Compound, Space group, Case, Theory, Result, measured
CaIrGa, Pnma, -, DFT-r2SCAN, Ir 5d electron count per atom (filled states) 8.4; centre of gravity of the occupied Ir 5d states with respect to the Fermi energy -2.36 eV; Ga 4s electron count per atom (filled states) 1.4; centre of gravity of the occupied Ga 4s states with respect to the Fermi energy -6.84 eV; Ga 4p electron count per atom (filled states) 2.3; centre of gravity of the occupied Ga 4p states with respect to the Fermi energy -3.17 eV, -
Fe6Ga2B, P-62m, -, DFT-r2SCAN, crystal density 7.73 g/cc; energy relative to competing phases 21 meV/atom; cohesive energy 4.57 eV atom⁻¹; N(EF) 0.64 per eV per atom, -
lanthanum copper oxysulfide, P4/nmm, n-type conduction, r2SCAN with spin–orbit coupling, maximum power factor divided by relaxation time at 300 K 5.4 ×10¹⁰ W/(m K² s); maximum power factor divided by relaxation time at 600 K 12 ×10¹⁰ W/(m K² s); maximum power factor divided by relaxation time at 900 K 20 ×10¹⁰ W/(m K² s), -
Y(BH4)3, Fm-3c, -, DFT-r2SCAN, αe 2.77; electron polaron binding energy Ep 174 meV; electron polaron mass 1.5 m₀; hole Fröhlich parameter αh 3.13; E_bind of the hole polaron 198 meV; hole polaron effective mass 2.7 m₀, -
hafnium trisulfide, P21/m, free holes, r2SCAN with spin–orbit coupling, thermoelectric power at 300 K and a carrier density of 1e+18 cm⁻³ 603 μV/K; thermoelectric power at 300 K and a carrier density of 1e+19 cm⁻³ 406 μV/K; thermoelectric power at 300 K and a carrier density of 1e+20 cm⁻³ 217 μV/K; thermoelectric power at 300 K and a carrier density of 1e+21 cm⁻³ 73 μV/K, -
CdAc2O4, I4/mmm, in the MgAc2O4 lattice, DFT-r2SCAN, average DOS within approximately ±0.2 eV of the Fermi level 0.059 states/eV per atom, -
Fd-3m Ge(100) on P4mm BaTiO3(100), -, -, r2SCAN+rVV10, work per unit area to separate the interface into two free surfaces 1.58 J/m²; shortest interfacial contact distance 1.97 Å; interfacial dipole energy 0.29 eV, -
Tl2ThTe3, C2/m, -, r2SCAN+rVV10, energy above the ground-state hull 0.0 meV/atom; cohesive energy 4.02 eV atom⁻¹; crystal density 7.68 g/cc; formation energy with SOC -0.882 eV atom⁻¹, -
Mn(BH4)2, P-4n2, -, r2SCAN with spin–orbit coupling, magnetic anisotropy ΔE -0.016 meV per magnetic atom, -
Sn2Si4C5Ge, P2, "Vac_C× defect (site 2 of 3), 48-atom supercell, referenced to the pure elements", MACE-MPA-0+D3(BJ) (machine-learned potential), E_f 1.06 eV, -
ScTiNi2Sn2, P-4m2, -, DFT-r2SCAN, crystal density 6.82 g/cc; energy relative to competing phases 15 meV/atom; cohesive energy 4.69 eV atom⁻¹; N(EF) 0.84 per eV per atom, -
Zr2Cu4As5, I4/mmm, -, DFT-r2SCAN, zirconium electric field gradient (Vzz) -0.05 ×10²¹ V/m²; asymmetry parameter η of the Zr EFG tensor 0.00; absolute value of the nuclear quadrupole coupling constant of zirconium 0.202 MHz; Zr NQR frequency ν_NQR (highest line) 0.061 MHz; copper electric field gradient (Vzz) -1.10 ×10²¹ V/m²; asymmetry parameter η of the Cu EFG tensor 0.24, -
SrGa2S2Se2, Cccm, "neutral S-on-Se antisite, 42-atom cell", DD-PBE0, calculated width of the largest electronic gap close to EF 3.544 eV; calculated HOMO-LUMO energy gap ΔEHL 3.544 eV, -
La6C2NS3, C2/m, -, DFT-r2SCAN, C46 13.6 GPa, -
cesium tin fluoride, Pnma, n-type conduction, HSE06 with spin–orbit coupling, thermoelectric power at 300 K and a carrier density of 1e+18 cm⁻³ -603 μV/K; thermoelectric power at 300 K and a carrier density of 1e+19 cm⁻³ -406 μV/K; thermoelectric power at 300 K and a carrier density of 1e+20 cm⁻³ -214 μV/K; thermoelectric power at 300 K and a carrier density of 1e+21 cm⁻³ -73 μV/K, -
GaAlAsP, R3m, at a temperature of 600 K, DFT-r2SCAN, phonon frequency below which 50% of the heat is carried 66 cm-1; phonon frequency below which 90% of the heat is carried 128 cm-1, -
beta-tin, I41/amd, +1.2% strain applied along the [001] axis, SG4, average volume per atom 26.7 Å3/atom, unstrained Sn (I41/amd): volume = 27.05 Å³/atom (diffraction)
In11S16, P-4m2, -, DFT-r2SCAN, product of resistivity and electron mean free path along the least favourable axis 93.5 ×10⁻¹⁶ Ω m², -
B3AsO6, C2/c, -, DFT-r2SCAN, energy separation between the two highest valence bands 0.19 eV, -
Cs3CoBr5, I4/mcm, -, r2SCAN+U+rVV10, average phonon frequency of the Cs atoms 55 cm-1; average phonon frequency of the Co atoms 181 cm-1; average phonon frequency of the Br atoms 85 cm-1, -
spinel CdSc2Se4, -, Cd_Se defect, DFT-HSE06, charge-state transition level (+/2+) referenced to the VBM 1.30 eV; charge-state transition level (+/2+) under the CBM 0.06 eV; charge-state transition level (0/+) referenced to the VBM 1.34 eV; charge-state transition level (0/+) under the CBM 0.01 eV, -
CuCoSe6, P-1, -, DFT-r2SCAN, average Bader charge of Cu 0.51 e; average Bader charge of Co 0.56 e; average Bader charge of Se -0.18 e, -
ZrMo2O8, Pmn21, -, DFT-r2SCAN, electron effective mass along [100] 0.70 m₀; electron effective mass me* along the c direction 1.0 m₀; me* along b 1.6 m₀, -
Ca3CdO4, Pmmm, -, DFT-r2SCAN, average electron effective mass 0.37 m₀, -
wurtzite gallium(III) phosphide, P63mc, "Vac_Ga× defect, under gallium-rich conditions", DFT-r2SCAN, E_f (unrelaxed) 4.77 eV; ΔM_net 1.1 Bohr magnetons, -
WPt6Ni, P4/mmm, -, PBEsol+DMFT, maximum long-time d-shell magnetic moment in the paramagnetic phase 0.755 Bohr magnetons; largest instantaneous d-shell moment m_inst 1.047 Bohr magnetons, -
YIr6B5, C2/m, -, DFT-r2SCAN, DOS at the Fermi level 0.23 per eV per atom, -
VWMo, Cm, -, DFT-r2SCAN, DOS at the Fermi level 0.49 per eV per atom, -
SrTiPt2Zn, I-4m2, -, DFT-r2SCAN, CIELAB lightness L* 72; redness (a*) 6; b* value -7; chroma C* 9, -
Rb2Pb2USe6, C2/m, -, DFT-r2SCAN, r2SCAN band gap without spin-orbit coupling 0.85 eV, -
Y3Mg3CuZn2, P-62m, -, DFT-r2SCAN, shear modulus 31.6 GPa; Young's modulus 80.7 GPa; Poisson's ratio 0.28; crystal density 4.43 g/cc; B 60.6 GPa; universal elastic anisotropy (AU) 1.8, -
BaSr5TiO8, Immm, large pair separation, DFT-PBEsol, calculated width of the largest electronic gap close to EF 2.855 eV; calculated HOMO-LUMO energy gap ΔEHL 2.855 eV, -